Simulation summary

InGaS3 (P6_1)
functional: G0W0 with the Wannier-Mott model (from r²SCAN)
remark: with the binding by the Wannier-Mott model
computed G0W0+BSE optical gap: 3.43 eV
G0W0-BSE energy of the first direct exciton: 3.44 eV
observed: band gap 2.73 eV (imaging spectroscopic ellipsometry)

K2Hf3O6(O2) (C2/m)
functional: G0W0 with the Bethe-Salpeter equation (from r²SCAN)
computed G0W0+BSE optical gap: 3.69 eV
G0W0-BSE energy of the first direct exciton: 3.69 eV
computed binding energy of the exciton associated with the optical gap: 0.97 eV